At the r2SCAN level, rutile tantalum(IV) oxide shows a lowest principal plasma energy of 2.98 eV, an intermediate principal plasma energy normalized to the largest of 0.40, an integrated solar absorptance A_sol of an optically flat surface of 53 %, a plasmonic figure of merit −ε′/ε″ at 555 nm of 0.11 and an optical reflectance for 555 nm light of 36 %.
At the r2SCAN level, CsF2PuS in Cmcm, no. 63 shows an abs(m_spin) on Pu (SOC) of 4.02 μ_B and a spin contribution to the total magnetic moment with SOC of 4.84 μB per formula unit.
At the r²SCAN+rVV10 level, stannous iodide (SnI2) in C2/m, no. 12 shows a F_vib(50 K) of 10 meV/atom, a F_vib(100 K) of -1 meV/atom, a F_vib(200 K) of -40 meV/atom, a F_vib(298 K) of -91 meV/atom, a F_vib(600 K) of -293 meV/atom and a F_vib(1000 K) of -621 meV/atom.
At the r2SCAN level, the (10-11) surface of MgHf2Rh4Zn in R-3m (ending in half a plane of Mg over Rh) shows a mean tensile surface stress (τ11 + τ22)/2 of 3.3 N/m.
At the MS1 level, LuMn2Ru2ScSi4 in C222, no. 21 (remark: doubtful: it includes the strain energy of another functional's geometry) shows a ΔHf of -0.67 eV/atom.
At the r2SCAN level, B2Fe2Y in I4/mmm, no. 139 shows an optical dielectric constant (real part, 633 nm) of 4.9 and an imaginary permittivity ε″ at 633 nm of 16.
According to SevenNet-l3i5 (machine-learned potential), wurtzstannite copper zinc tin sulphide has a V/N of 20.4 Å³ per atom. As measured, Cu2ZnSnS4 (I-4) has a volume of 20.02 Å³/atom (293 K, diffraction).
According to r2SCAN, the (1 1 -1) AlCuSSe surface in Cc, no. 9 (top layer Cu, then S, from the bulk band edges) has an E_vac − E_VBM of 5.33 eV.